{"compound": "Ge2S3", "space_group": "R-3", "expt.": "Ge2S3 (amorphous): Poisson's ratio 0.244 (glass)", "method": "rVV10", "elastic constant C33 [GPa]": 32.60, "elastic constant C44 [GPa]": 22.73, "Poisson's ratio (Hill average)": 0.291}
{"compound": "intermetallic MnCrAl", "space_group": "P4/nmm", "method": "GGA-PBEsol", "elastic constant C33 [GPa]": 307.1, "elastic constant C44 [GPa]": 144.3, "Poisson's ratio (Hill average)": 0.244, "longitudinal speed of sound in a polycrystal [km/s]": 7.788, "transverse speed of sound in a polycrystal [km/s]": 4.531, "elastic Debye temperature [K]": 659.1}
{"compound": "B1 BaS", "method": "vdW-DF2", "elastic constant C33 [GPa]": 88.6, "elastic constant C44 [GPa]": 18.5, "elastic constant C66 [GPa]": 18.5}
{"compound": "NbTiN", "space_group": "P31m", "method": "GGA-PBEsol", "elastic constant C33 [GPa]": 427.7, "elastic constant C44 [GPa]": 124.8, "Poisson's ratio (Hill average)": 0.284, "longitudinal speed of sound in a polycrystal [km/s]": 7.779, "transverse speed of sound in a polycrystal [km/s]": 4.270, "elastic Debye temperature [K]": 610.1}
{"compound": "K2SO4", "space_group": "Pnma", "method": "rVV10", "elastic constant C33 [GPa]": 65.5, "elastic constant C44 [GPa]": 13.5, "elastic constant C66 [GPa]": 21.1}
{"compound": "La3Sb2S", "space_group": "P-3m1", "method": "GGA-PBEsol", "elastic constant C33 [GPa]": 90.38, "elastic constant C44 [GPa]": 55.88, "Drude plasma energy (mean over directions) [eV]": 2.833, "Drude plasma energy (in the basal plane) [eV]": 3.056, "Drude plasma energy (along c) [eV]": 2.325, "resistivity times mean free path, ρλ (mean over directions) [10⁻¹⁶ Ω m²]": 31.34}
{"compound": "L12 Zr3Al", "method": "vdW-DF3-opt2", "elastic constant C33 [GPa]": 153, "elastic constant C44 [GPa]": 76.9, "elastic constant C66 [GPa]": 76.9}
{"compound": "ordered Hf0.5Ti0.5Se1.5Te0.5", "space_group": "P3m1", "method": "rVV10", "elastic constant C33 [GPa]": 43.53, "elastic constant C44 [GPa]": 12.43, "Poisson's ratio (Hill average)": 0.247}
{"compound": "CaNbNO2", "space_group": "P4mm", "method": "GGA-PBEsol", "elastic constant C33 [GPa]": 83.92, "elastic constant C44 [GPa]": 41.13, "Poisson's ratio (Hill average)": 0.301, "longitudinal speed of sound in a polycrystal [km/s]": 6.068, "transverse speed of sound in a polycrystal [km/s]": 3.240, "elastic Debye temperature [K]": 454.0}
{"compound": "magnesium scandium bismuth oxide Mg2ScBiO6", "space_group": "R3", "method": "r²SCAN", "elastic constant C33 [GPa]": 241.5, "elastic constant C44 [GPa]": 89.77, "Poisson's ratio (Hill average)": 0.264, "longitudinal speed of sound in a polycrystal [km/s]": 6.834, "transverse speed of sound in a polycrystal [km/s]": 3.870, "elastic Debye temperature [K]": 567.0}
{"compound": "zirconium boride ZrB12", "space_group": "Fm-3m", "expt.": "C44 265 GPa (low-temperature measurement)", "method": "revPBE+D3", "elastic constant C33 [GPa]": 455, "elastic constant C44 [GPa]": 270, "elastic constant C66 [GPa]": 270}
{"compound": "titanium palladium silicide Ti2PdSi2", "space_group": "P4/mbm", "method": "GGA-PBEsol", "elastic constant C33 [GPa]": 229.9, "elastic constant C44 [GPa]": 129.4, "Poisson's ratio (Hill average)": 0.246, "longitudinal speed of sound in a polycrystal [km/s]": 7.206, "transverse speed of sound in a polycrystal [km/s]": 4.181, "elastic Debye temperature [K]": 566.8}
{"compound": "intermetallic Co4ZnIn3", "space_group": "P4/mmm", "method": "HSE", "elastic constant C33 [GPa]": 252.9, "elastic constant C44 [GPa]": 97.22, "Poisson's ratio (Hill average)": 0.269, "longitudinal speed of sound in a polycrystal [km/s]": 5.282, "transverse speed of sound in a polycrystal [km/s]": 2.969, "elastic Debye temperature [K]": 409.8}
{"compound": "Ni3Tl2SeS", "space_group": "R3m", "method": "r²SCAN", "elastic constant C33 [GPa]": 88.71, "elastic constant C44 [GPa]": 30.58, "Poisson's ratio (Hill average)": 0.333, "longitudinal speed of sound in a polycrystal [km/s]": 3.187, "transverse speed of sound in a polycrystal [km/s]": 1.595, "elastic Debye temperature [K]": 203.9}
{"compound": "indium thallium fluoride InTlF6", "space_group": "R-3", "system": "on the lattice of BiTlF6", "method": "r²SCAN", "elastic constant C33 [GPa]": 69.85, "elastic constant C44 [GPa]": 33.52, "Poisson's ratio (Hill average)": -0.061, "longitudinal speed of sound in a polycrystal [km/s]": 2.550, "transverse speed of sound in a polycrystal [km/s]": 1.854, "elastic Debye temperature [K]": 231.6}
{"compound": "rock salt YbSe", "space_group": "Fm-3m", "method": "LDA", "elastic constant C33 [GPa]": 181, "elastic constant C44 [GPa]": 32.8, "elastic constant C66 [GPa]": 32.8}
{"compound": "Pb6S5Se", "space_group": "P-3m1", "method": "GGA-PBEsol", "elastic constant C33 [GPa]": 84.28, "elastic constant C44 [GPa]": 50.13, "Poisson's ratio (Hill average)": 0.266, "longitudinal speed of sound in a polycrystal [km/s]": 3.596, "transverse speed of sound in a polycrystal [km/s]": 2.030, "elastic Debye temperature [K]": 226.6}
{"compound": "HfSiTe", "space_group": "P4/nmm", "method": "GGA-PBEsol", "elastic constant C33 [GPa]": 36.97, "elastic constant C44 [GPa]": 47.85, "Poisson's ratio (Hill average)": 0.184, "longitudinal speed of sound in a polycrystal [km/s]": 3.670, "transverse speed of sound in a polycrystal [km/s]": 2.283, "elastic Debye temperature [K]": 271.6}
{"compound": "barium yttrium sulfide Ba2YS3", "space_group": "P-3m1", "method": "GGA-PBEsol", "elastic constant C33 [GPa]": 105.5, "elastic constant C44 [GPa]": 51.23, "Drude plasma energy (mean over directions) [eV]": 3.164, "Drude plasma energy (in the basal plane) [eV]": 3.646, "Drude plasma energy (along c) [eV]": 1.855, "resistivity times mean free path, ρλ (mean over directions) [10⁻¹⁶ Ω m²]": 30.68}
{"compound": "palladium nickel germanide PdNi2Ge4", "space_group": "R-3m", "method": "GGA-PBEsol", "elastic constant C33 [GPa]": 263.8, "elastic constant C44 [GPa]": 63.60, "Poisson's ratio (Hill average)": 0.331, "longitudinal speed of sound in a polycrystal [km/s]": 5.069, "transverse speed of sound in a polycrystal [km/s]": 2.550, "elastic Debye temperature [K]": 344.9}
{"compound": "CeB6", "space_group": "Pm-3m", "expt.": "C44 81 GPa (experiment of Lüthi et al. 1984)", "method": "revPBE", "elastic constant C33 [GPa]": 466, "elastic constant C44 [GPa]": 70.8, "elastic constant C66 [GPa]": 70.8}
{"compound": "wurtzite CuH", "method": "r²SCAN+D4", "elastic constant C33 [GPa]": 169, "elastic constant C44 [GPa]": 37.4, "elastic constant C66 [GPa]": 36.3}
{"compound": "TiGeAs", "space_group": "P4/nmm", "method": "GGA-PBEsol", "elastic constant C33 [GPa]": 260.1, "elastic constant C44 [GPa]": 73.69, "Drude plasma energy (mean over directions) [eV]": 4.637, "Drude plasma energy (in the basal plane) [eV]": 5.444, "Drude plasma energy (along c) [eV]": 2.288, "resistivity times mean free path, ρλ (mean over directions) [10⁻¹⁶ Ω m²]": 14.61}
{"compound": "Hf2CS", "space_group": "P6_3/mmc", "system": "on the lattice of Hf2CSe", "method": "GGA-PBEsol", "elastic constant C33 [GPa]": 285.8, "elastic constant C44 [GPa]": 120.8, "Poisson's ratio (Hill average)": 0.183, "longitudinal speed of sound in a polycrystal [km/s]": 5.224, "transverse speed of sound in a polycrystal [km/s]": 3.256, "elastic Debye temperature [K]": 429.2}